Simulation summary

compound & symmetry & theory & remark & result & measured \\
\hline
KSrYWO$_6$ & F$\bar{4}$3m & r²SCAN with spin–orbit coupling & - & band gap E$_g$ including spin-orbit coupling (r2SCAN) 2.91 eV & - \\
Zr$_2$NbBi & P4/mmm & DFT-r2SCAN & - & electronic density of states at the Fermi level N(E$_F$) 0.58 per eV per atom & - \\
U$_3$Co$_7$B$_2$ & P6$_3$/mmc & DFT-r2SCAN & - & cell volume per atom 12.3 A^3/atom & volume 12.48 Å³/atom (diffraction) \\
TiW2Sn & Ama2 & PBEsol+DMFT & - & calculated VBM–CBM gap 0.00 eV & - \\
BiAsSe$_3$ & P2$_1$/m & r²SCAN+rVV10 & - & conduction-band effective mass 0.26 m₀ & - \\
Hf2ZrSn & Cmcm & DFT-r2SCAN & - & mean ε2 over 800–2500 nm (interband only, no Drude term) 35 & - \\
hexagonal GaN(11$\bar{2}$0)/t-HfO$_2$(100) interface & - & r²SCAN+rVV10 & - & work of separation W$_{sep}$ 1.38 J/m²; shortest nearest-neighbour distance across the interface 1.90 Å; dipole potential step across the interface 1.25 eV & - \\
MnGeO3 & C2/c & r²SCAN+U & - & C44 59.6 GPa; C55 46.6 GPa; C66 50.1 GPa; C15 23.6 GPa; C25 19.5 GPa; C35 19.7 GPa & - \\
LaSc$_3$Te$_6$ & P2$_1$/m & r²SCAN+rVV10 & - & C44 31.2 GPa; C55 26.9 GPa; C66 24.1 GPa; C15 4.6 GPa; C25 2.7 GPa; C35 -6.1 GPa & - \\
Sm$_2$ZnAl & P4/mmm & DFT-PBEsol & - & density of states within about 0.2 eV of the Fermi energy 4.026 states/eV per atom; Fermi velocity averaged over the Fermi surface 0.716 10⁵ m/s; spin polarization around the Fermi energy 85.12 %; G$_H$ 26.57 GPa; VRH Young's modulus 66.44 GPa; stiffness matrix element C11 59.56 GPa & - \\
Ca5Mg12Al12 & I-43m & DFT-r2SCAN & - & ω$_p$,mid/ω$_p$,max (principal values) 1; solar absorptance of a flat surface 28 %; light transmittance τ$_v$ of a layer of thickness 10 nm under daylight illumination 13 %; localized surface plasmon resonance quality factor −ε$_1$/ε$_2$ at 250 nm 2.52; reflectivity R(λ = 250 nm) 76 %; reflectance difference between polarizations at 250 nm 0 points & - \\
KEu(NH$_2$)$_3$ & P2$_1$/c & DFT-r2SCAN & - & net magnetization 0.63 μB/atom & - \\
Na$_3$SbSe$_3$ & P2$_1$3 & r²SCAN+rVV10 & - & conduction-band effective mass 1.60 m₀ & - \\
MgMnF$_4$ & C2/c & r²SCAN+U & - & absolute value of eQV_zz/h at the manganese nucleus 24.9 MHz; highest nuclear quadrupole resonance frequency of manganese 7.34 MHz & - \\
ZrGe$_2$O$_6$ & P$\bar{3}$1m & DD-r²SCANH with spin-orbit coupling & - & offset of the lowest direct gap above the band gap computed with DD-r²SCANH 0.18 eV & - \\
orthorhombic Cs3KRb2Te6 & Imm2, orthorhombic & DFT (LDA) & doubtful: it includes the strain energy of another functional's geometry & enthalpy of formation -0.80 eV/atom & - \\